Ti8ON7 (No. 225) / r2SCAN meta-GGA / vibrational free energy (50 K): 73 meV/atom / vibrational free energy (100 K): 72 meV/atom / vibrational free energy (200 K): 67 meV/atom / vibrational free energy (298 K): 55 meV/atom / vibrational free energy (600 K): -18 meV/atom / vibrational free energy (1000 K): -169 meV/atom
InNb2O6 (No. 136) / r2SCAN meta-GGA / spin polarisation of the current, negative for the minority spin: -19 % / lowest plasma frequency of any direction: 0.29 eV / highest plasma frequency of any direction: 0.42 eV / resistivity times mean free path: 587.7 10⁻¹⁶ Ω m² / resistivity times mean free path, along the best axis: 446.5 10⁻¹⁶ Ω m² / resistivity times mean free path, along the worst axis: 697.9 10⁻¹⁶ Ω m²
ZnPbSn2P3Sb (No. 1), biaxial ε∥ = -0.5%, (100) plane / DFT (PBEsol) / lowest optical phonon at the zone centre (negative if imaginary): 49.61 cm⁻¹
Pd3Pt2Ag (No. 123), (100) surface, a half-occupied layer of Pd termination above Pt2Ag / r2SCAN meta-GGA / tensile surface stress averaged over directions: 1.7 N/m
NiTeSe3 (No. 12) / r2SCAN meta-GGA / nearest neighbours (Ni–Se): 2.33 Å / nearest neighbours (Te–Se): 2.77 Å
Ti4Ni2N (No. 227) / r2SCAN meta-GGA / mean Bader charge (Ti): 1.31 e / mean Bader charge (Ni): -1.69 e / mean Bader charge (N): -1.88 e
NaAuHfO3 (No. 12), spin-restricted / r2SCAN meta-GGA / density: 8.79 g/cm³ / cohesive energy: 5.59 eV/atom
MgCd2SeTe2 (No. 8), at a pressure of 8 GPa / r2SCAN meta-GGA / volume: 28.2 Å³ per atom
Sc8NiIn3 (No. 186) / r2SCAN meta-GGA / mean Bader charge (Sc): 1.30 e / mean Bader charge (Ni): -3.07 e / mean Bader charge (In): -2.44 e
LaCu2GaSi (No. 129) / r2SCAN meta-GGA / phonon energy below which half of the resistivity at 77 K lies: 12 meV
Sc4CuAg3 (No. 123) / r2SCAN meta-GGA / formation energy: -0.26 eV per atom
SrNbNO2 (P4mm) / TPSSh / calculated smallest direct gap: 2.984 eV [observed: SrNbNO2 (perovskite, I4/mcm): band gap 1.8 eV (powder, UV-vis diffuse reflectance spectroscopy)]